Computed values

With PET-OMAD-S+D3(BJ) (machine-learned potential), we obtain for CuGaSSe in Pmm2 a lowest optical phonon at the zone centre (negative if imaginary) of 63.99 cm⁻¹. With DFT-r2SCAN, we obtain for TiTaMo₃S₁₀ in Cm a volume of 19 Å³ per atom. Calculations on MgCrHf2N4 in I-4m2 with DFT-r2SCAN yield a computed band gap of 0.0 eV. In experiments on ZrCu2Zn (Fm-3m), the volume is 14.75 Å³/atom (diffraction). With DFT (LDA), we obtain for ZrCu2Zn in Fm-3m a volume of 14 Å³ per atom. Calculations on ZrRuN in P4/nmm with DFT-PBE yield a density of states within about 0.2 eV of the Fermi level of 0.850 states/eV per atom, a spin polarisation near the Fermi level of 3.65 % and a largest spin moment on one atom of 0.456 μB. With DFT-r2SCAN, we obtain for SrBr in Ibam a density of 3.78 g/cm³, an energy above competing phases of 168 meV/atom, a cohesive energy of 3.21 eV/atom and a states at Fermi level of 0.31 per eV per atom. Calculations on Na2Zn in I4/mcm (on the lattice of Na2Au) with DFT-PBEsol yield a phonon-limited resistivity at 300 K of 11 μΩ cm. With DFT-PBE, we obtain for Fe2CoB in Pnma a magnetic moment of 1.3 μB per atom. With EAM (force field), we obtain for TiAl₃ (titanium trialuminide) in P4/mmm a volume of 17 Å³ per atom. With r2SCAN+rVV10, we obtain for Mn2TiSn in Fm-3m a volume of 16 Å³ per atom. Calculations on GdPt₄In in F4̄3m with DFT-r2SCAN (remark: the magnetic order is undecided) yield a largest atomic moment of 7.04 μB, a magnetisation of 0.75 T, a size of the spin polarisation at Fermi level of 7 % and a lead of parallel spins over the best other order of 0.0 meV per magnetic atom. With r2SCAN+rVV10, we obtain for Mg₃SbAs in I2₁2₁2₁ a density of 3.39 g/cm³, an energy above competing phases of 40 meV/atom and a cohesive energy of 2.86 eV/atom. With DFT-PBEsol, we obtain for MoSeTe in Pnma a density of states within about 0.4 eV of the Fermi level of 0.336 states/eV per atom. Calculations on Ca₃Zn₆Ga₅ in Imm2 with DFT-r2SCAN yield a magnetic moment of 0.0 μB per atom. With DFT-HSE06, we obtain for BiCuOI2 in P4/nmm a computed least direct gap of 1.00 eV. Calculations on CeTi₂Si₂ in I4/mmm with DFT-PBE yield a volume of 19 Å³ per atom. With DFT-r2SCAN, we obtain for Cr₇Se₉Cl₃ in P1 a density of 4.76 g/cm³, an energy above competing phases of 44 meV/atom and a cohesive energy of 3.63 eV/atom. With DFT-r2SCAN, we obtain for ZrH₃ (zirconium trihydride) in Fm3̄m a density of 5.55 g/cm³, a cohesive energy of 3.46 eV/atom and a states at Fermi level of 0.369 per eV per atom. As measured, SrFCl (P4/nmm) has a bulk modulus of 61 GPa. Calculations on matlockite-type SrFCl with PET-OMAD-S (machine-learned potential) yield a bulk modulus of 53 GPa. With DFT-r2SCAN, we obtain for Sr₂YTaO₆ (strontium yttrium tantalate) in R3̄ a magnetic moment of 0.0 μB per atom. Calculations on CrThS3 in Pnma (u: 5.8, double counting: following, kelvin: 600) with PBEsol+DMFT at 600 K with U = 5.8 eV, paramagnetic yield a paramagnet's gap by DMFT of 0.6 eV, a paramagnet's largest lasting local moment along one axis by DMFT of 3.9 μB and a largest instantaneous local moment along one axis by DMFT of 4.00 μB. Calculations on ordered Sr₀.₂Ca₀.₈O in I4/m with DFT-HSE06 yield a magnetic moment of 0.0 μB per atom. With DFT-r2SCAN, we obtain for the (311) surface of MgPdPt in Cmmm a work function of 4.6 eV. With DFT-r2SCAN, we obtain for Li₆AuZn in Pm3̄ a magnetic moment of 0.0 μB per atom.